[r2SCAN+rVV10] MgSrSbAs (space group Imm2): volume = 27.0 A^3/atom
[DFT-r2SCAN] Tl4Ba (space group C2/m): ΔEf = -0.32 eV per atom
[SCAN] diamond-cubic Ge (space group Fd-3m) (remark: doubtful): density of electronic states g(E) within roughly 0.4 eV on either side of the Fermi level = 0.040 states/eV per atom
[PBE+D3(BJ)] brucite MgH2O2, under uniaxial strain of +1% in the [11-20] direction, other dimensions fixed: computed energy gap = 4.52 eV
[DFT-PBEsol] ZnSnSe2 (space group P-4m2): frequency of the lowest Γ-point optical mode (negative values denote imaginary frequencies) = 35.31 1/cm
[r2SCAN+rVV10] AgCsH2 (space group I4/mcm): pressure coefficient of the mean refractive index = 69.96 10⁻³ per GPa, maximum stress-optic coefficient = 82 per TPa, highest AO figure of merit for longitudinal acoustic waves = 211.79 10⁻¹⁵ s³/kg, maximum Brillouin figure of merit n⁷p²/(ρv) = 775.9 10⁻⁹ m² s/kg
[PBEsol+DMFT at 600 K, paramagnetic] MnCu2CaO6 (space group C2/m), double counting: following, kelvin: 600: paramagnetic DMFT band gap = 1.9 eV, largest long-lived local moment along one axis in paramagnetic DMFT = 3.0 Bohr magnetons, largest DMFT instantaneous on-site magnetic moment (z component) = 3.16 Bohr magnetons
[DFT-r2SCAN] Zr6NiAl2 (space group P-62m): net magnetic moment μ = 0.00 μB per atom
[DFT-HSE06] thallium(I) selenide (space group P-3m1): computed direct gap Eg^dir = 0.50 eV
[DFT-r2SCAN] LiLaCu2P2 (space group P-3m1): ΔEf = -0.92 eV per atom
[DFT-r2SCAN] Mn2MgN2 (space group P42/nmc): crystallographic density Dx = 4.42 g/cm3, E_hull (compound itself excluded from the hull) = 130 meV per atom, cohesive energy of the solid = 4.12 eV per atom
[DFT-r2SCAN] NiCuAl3 (space group P-3m1), Au substituting for Cu, 1 in 6: substitution energy = -0.17 eV
[DFT-HSE06] PbClF (space group Pnma): ΔEf = -1.84 eV per atom; vs experimental value: PbClF (P4/nmm): formation enthalpy = -534.7 kJ/mol (298 K)
[MS2] yttrium phosphide (space group Fm-3m): density of electronic states g(E) within roughly 0.2 eV on either side of the Fermi level = 0.078 states/eV per atom
[DFT-PBE] nickel monoaluminide (space group R-3m), (11-20)-oriented surface, 4.1 Å thick film: density of electronic states g(E) within roughly 0.2 eV on either side of the Fermi level = 0.908 states/eV per atom
[PET-OMAD] 2H-NbLiS2: isochore slope dP/dT at 300 K computed with a machine-learned force field = 3.07 MPa/K
[DFT-HSE06] SnCsIBr2 (space group P4/mbm): computed energy gap = 0.94 eV; vs experimental value: SnCsIBr2 (alloy, Pm-3m): band gap = 1.65 eV (optical absorption onset)
[DFT-PBEsol] ordered Cd0.5Zn0.5Se (space group P-4m2): C13 = 50.15 GPa, C33 = 77.25 GPa, C44 = 28.65 GPa, ν_VRH = 0.341, longitudinal sound velocity vl (polycrystalline) = 3.931 km s⁻¹, aggregate shear-wave velocity VS = 1.930 km s⁻¹
[DFT-r2SCAN] Au4Sm2Pr3 (space group P63/mcm): crystallographic density Dx = 10.22 g/cm3, E_hull (compound itself excluded from the hull) = 100 meV per atom, DOS at EF = 0.90 per eV per atom
[r2SCAN+rVV10] Al2GaN3 (space group P-3m1), (11-20)-oriented surface, 8.7 Å thick film: computed energy gap = 0.86 eV; vs experimental value: Al2GaN3 (alloy, P63mc): band gap = 4.87 eV (film, optical transmittance and reflectance)
[DFT-PBE] rock-salt strontium selenide (space group Fm-3m): Hill shear modulus = 27.20 GPa, Hill Young's modulus EH = 66.93 GPa, C11 = 93.72 GPa, C12 = 15.20 GPa, C44 = 21.19 GPa, ν_VRH = 0.230
[DFT-PBEsol] WZrC (space group P3m1): frequency of the lowest Γ-point optical mode (negative values denote imaginary frequencies) = 132.6 1/cm
[DFT-PBEsol] HInO2 (space group Pmn21): computed energy gap = 1.97 eV; vs experimental value: optical gap = 3.7 eV (at an unstated temperature, by diffuse reflectance, on a powder)
[PBEsol+D3] GaIn5Se5S (space group P3m1), under uniaxial strain of +3% in the [1-100] direction, other dimensions fixed (remark: doubtful: the gap is so narrow that the bands may be crossed or inverted): computed energy gap = 0.07 eV